DFT results

Crystal & Space group & Case & Functional & Remark & Result & measured \\
\hline
Ca$_{2}$SF$_{2}$ & P$\bar{3}$m1, no. 164 & shear strain of +1.5% between the [0001] and [1$\bar{1}$00] directions & hybrid DFT (HSE06) & - & calculated direct gap E$_{g}$,dir 4.773 eV; elastic strain energy 0.601 meV atom⁻¹; shear stress 0.734 GPa & - \\
ordered Cd$_{2}$Sn$_{0.5}$Ge$_{0.5}$O$_{4}$ & C2/m, no. 12 & +0.5% biaxial strain parallel to (010) & hybrid DFT (HSE06) & - & calculated direct gap E$_{g}$,dir 1.880 eV; elastic strain energy 0.446 meV atom⁻¹; average of the two in-plane principal stresses (tension taken as positive) 1.076 GPa & - \\
KN$_{3}$ & R$\bar{3}$m, no. 166 & - & DFT (r2SCAN) & - & calculated direct gap E$_{g}$,dir 4.978 eV & - \\
BaSrCa$_{2}$Sb$_{2}$O & I4mm, no. 107 & -1.2% biaxial strain parallel to (001) & rSCAN & - & calculated direct gap E$_{g}$,dir 0.896 eV & - \\
ordered Mg$_{0.25}$Cd$_{0.75}$Se & P2$_{1}$/m, no. 11 & in the MgCd$_{3}$S$_{4}$ lattice & hybrid DFT (HSE06) & - & calculated direct gap E$_{g}$,dir 0.936 eV & - \\
kesterite Cu$_{2}$ZnGeTe$_{4}$ & - & under uniaxial strain of +0.5% in the [001] direction & HSE12 & - & calculated direct gap E$_{g}$,dir 1.004 eV & - \\
C$_{6}$H$_{4}$ClNO$_{2}$ & P$\bar{1}$, no. 2 & external pressure of 1.5 GPa & HSE06+D3 & - & calculated direct gap E$_{g}$,dir 4.532 eV & - \\
CuPt-type In$_{0.5}$Al$_{0.5}$P & - & external pressure of 6 GPa & evGW0@r2SCAN & - & calculated direct gap E$_{g}$,dir 3.033 eV & In0.5Al0.5P (zincblende random alloy, F-43m): smallest direct gap 2.6 eV (film, low-temperature optical absorption) \\
ordered CuInSe$_{1.75}$S$_{0.25}$ & Imm2, no. 44 & under uniaxial strain of -1.2% in the [010] direction & hybrid DFT (HSE06) & - & calculated direct gap E$_{g}$,dir 0.762 eV & - \\
Y$_{2}$H$_{2}$FBr$_{3}$ & P3m1, no. 156 & in the Sc$_{2}$H$_{2}$FBr$_{3}$ lattice & rev-vdW-DF2 & - & calculated direct gap E$_{g}$,dir 3.561 eV & - \\
Ba$_{3}$PtO$_{4}$ & I4/mmm, no. 139 & - & DD-r2SCANH & - & calculated direct gap E$_{g}$,dir 3.658 eV & - \\
FrLiHgS2 & I-4m2 & +0.75% shear strain between [110] and [001] & DFT (r2SCAN) & - & calculated direct gap E$_{g}$,dir 1.518 eV & - \\
Ba$_{2}$AuO$_{2}$Cl & R$\bar{3}$m, no. 166 & - & DFT (r2SCAN) & - & calculated direct gap E$_{g}$,dir 2.590 eV & - \\
Al3P2As & P3m1 & at 2 GPa & B3PW91 & - & calculated direct gap E$_{g}$,dir 3.757 eV & - \\
ordered ZnS$_{0.25}$Se$_{0.5}$Te$_{0.25}$ & Pmm2, no. 25 & - & DD-PBE0 & - & calculated direct gap E$_{g}$,dir 2.045 eV & - \\
ZrSiS$_{4}$ & I4$_{1}$/amd, no. 141 & external pressure of 4 GPa & PBEsol0 & - & calculated direct gap E$_{g}$,dir 3.457 eV & - \\
Y3Lu3Ta2O14 & C2 & +3.6% shear strain between [010] and [001] & HSE06@PBE & - & calculated direct gap E$_{g}$,dir 5.698 eV & - \\
Ag2HgSiSeTe3 & P1 & - & DFT (PBEsol) & - & calculated direct gap E$_{g}$,dir 0.182 eV & - \\
skippenite (Bi$_{2}$Se$_{2}$Te) & R$\bar{3}$m, no. 166 & - & HSEsol & - & calculated direct gap E$_{g}$,dir 1.261 eV; median optical transition energy E$_{med}$ 2.784 eV & Bi2Se2Te (alloy, R-3m): band gap 0.25 eV (ARPES at 10-80 K) \\
chalcopyrite ZnGeAs$_{2}$ & - & under uniaxial strain of +1.6% in the [100] direction & DFT (PBEsol) & doubtful: the gap is so narrow that the bands may be crossed or inverted & calculated direct gap E$_{g}$,dir 0.080 eV & unstrained ZnGeAs2 (chalcopyrite, I-42d): band gap 1.15 eV (at Γ) \\
Rb$_{3}$CdH$_{5}$ & I4/mcm, no. 140 & - & HISS & - & calculated direct gap E$_{g}$,dir 4.652 eV & - \\
rhombohedral Bi2Se3 & R-3m & -4.5% uniaxial strain along [0001], other dimensions held & HSEsol & - & calculated direct gap E$_{g}$,dir 0.455 eV & unstrained Bi2Se3 (tetradymite, R-3m): band gap 0.27 eV (298 K) \\
Ba$_{2}$Bi$_{2}$O$_{5}$ & P2$_{1}$/c, no. 14 & - & optB88-vdW & - & calculated direct gap E$_{g}$,dir 2.037 eV & - \\
ordered Mg$_{0.25}$Zn$_{0.75}$Te & P$\bar{4}$3m, no. 215 & +1.5% biaxial strain parallel to (110) & evGW0@r2SCAN & - & calculated direct gap E$_{g}$,dir 2.493 eV & unstrained Mg0.25Zn0.75Te (alloy, F-43m): band gap 2.4 eV (UV-vis-NIR transmittance) \\
CaBiO$_{2}$Cl & Cmcm, no. 63 & - & hybrid DFT (HSE06) & - & calculated direct gap E$_{g}$,dir 4.836 eV & - \\
AgAlO$_{2}$ & Pna2$_{1}$, no. 33 & - & hybrid DFT (HSE06) & - & calculated direct gap E$_{g}$,dir 2.652 eV; median optical transition energy E$_{med}$ 10.03 eV & - \\
ordered Mg$_{0.2}$Cd$_{0.2}$Zn$_{0.6}$Te & - & (010) slab, film thickness ~9 Å, plane indexed on the ordered lattice & DFT (PBEsol) & - & calculated direct gap E$_{g}$,dir 1.857 eV & - \\
Cs$_{2}$TeO$_{4}$ & I$\bar{4}$2m, no. 121 & in the Rb$_{2}$TeO$_{4}$ lattice & DFT-LDA & - & calculated direct gap E$_{g}$,dir 3.084 eV & - \\
MgNa$_{2}$SnS$_{4}$ & P$\bar{4}$2m, no. 111 & in the MgAg$_{2}$SnS$_{4}$ lattice & GW (G0W0 from r2SCAN) & - & calculated direct gap E$_{g}$,dir 3.855 eV & - \\
SnO & Pmn2$_{1}$, no. 31 & +1% biaxial strain parallel to (001) & DD-r2SCANH & - & calculated direct gap E$_{g}$,dir 3.350 eV & unstrained SnO (P4/nmm): smallest direct gap 2.5 eV \\
ordered Cs$_{0.5}$Rb$_{0.5}$NaTiO$_{3}$ & Amm2, no. 38 & ε = +3.6% along [100], all other strain components zero & PBE0-1/3 & - & calculated direct gap E$_{g}$,dir 6.906 eV & - \\
SnO$_{2}$ & Fd$\bar{3}$m, no. 227 & - & HSE06@PBE & - & calculated direct gap E$_{g}$,dir 3.649 eV & SnO2 (P42/mnm): band gap 3.6 eV (300 K, optical) \\